CaSnSiS4 (space group P21/m, #11); r²SCAN+rVV10; energy above hull: 55 meV/atom; cohesive energy: 4.40 eV/atom; density: 3.27 g/cm³; formation energy with spin-orbit coupling: -1.141 eV/atom
La3AlO6 (space group Cmc21, #36), Al_La, Wyckoff site 8b, x = 0.19, y = 0.39, z = 0.04; r²SCAN with HSE06 band edges; zero phonon line (electron capture at charge +2): 4.34 eV; relaxation energy (electron capture at charge +2): 3.54 eV; mean phonon energy (electron capture at charge +2): 59 meV; lower bound on the Huang Rhys factor (electron capture at charge +2): 59.6; classical barrier to nonradiative capture (electron capture at charge +2): 0.04 eV
BaFe8As4 (space group I4/m); DFT (r2SCAN); net magnetic moment: 0.00 μB per atom
RbBrO4 (space group Pnma, #62); r²SCAN shifted to the HSE06 gap; onset of direct absorption at 1 per μm: 6.36 eV; calculated onset above band gap: 0.64 eV; onset of direct absorption at 10 per μm: 6.86 eV; direct absorption at 589 nm: 0.00 per μm; efficiency of an ideal solar cell 0.5 μm thick by direct absorption: 0.0 %
MgTi3N (space group Pm-3m, #221); DFT (r2SCAN); density: 4.14 g/cm³; energy above competing phases: 97 meV/atom; cohesive energy: 4.89 eV/atom; states at Fermi level: 0.59 per eV per atom
bcc V (110)/hexagonal WSe2 (0001) stack; r²SCAN+rVV10 (remark: this method failed a lab check: work of separation); work of separation: 1.44 J/m²
CsCl-type CoSi (space group Pm-3m, #221), ε_[001] = +1%, uniaxial; HSE12s (remark: without LO-TO splitting); highest zone-center phonon frequency: 275 cm⁻¹ [measured: unstrained CoSi (B20 cubic, P213): highest zone-centre phonon 423.4 cm⁻¹ (single crystal, 40 K, inelastic neutron scattering)]
LaRh3C (space group Pm-3m, #221); DFT (r2SCAN); nearest neighbours (Rh–C): 2.12 Å; nearest neighbours (La–Rh): 2.99 Å
Mg2Sn2GeO8 (space group C2/m, #12); DFT (r2SCAN); formation energy: -2.08 eV per atom
Rb2CuSbCl6 (space group Fm-3m, #225); r²SCAN+rVV10; electrons per atom (filled shells, Sb 5p): 2.0; electrons per atom (filled shells, Cl 3p): 5.6; band centre from the valence band top (filled shells, Cl 3p): -4.17 eV
In3SbTe2 (space group Immm, #71); r²SCAN+rVV10; states at Fermi level with spin-orbit coupling: 0.27 per eV per atom
Am2OCl8 (space group Immm); r²SCAN+rVV10; formation energy: -1.56 eV per atom
SmCoC2 (space group Amm2, #38); DFT (r2SCAN); shear modulus: 97.5 GPa; Young's modulus: 246 GPa; Poisson ratio: 0.26; density: 7.72 g/cm³; hydrostatic bulk modulus: 168 GPa; universal anisotropy index: 0.35
Y2N (space group R-3m, #166); r²SCAN+D4; barrier to sliding: 5.21 meV/Å²; barrier to sliding, at the harder gap if there are two: 5.21 meV/Å²
CaSc2Zn6 (space group P6/mmm, #191); DFT (r2SCAN); permittivity at 633 nm (ε1): -7.2; permittivity at 633 nm (ε2): 11
C5H12ClNO2 (space group P21); DFT (r2SCAN); r2SCAN gap without the coupling: 5.49 eV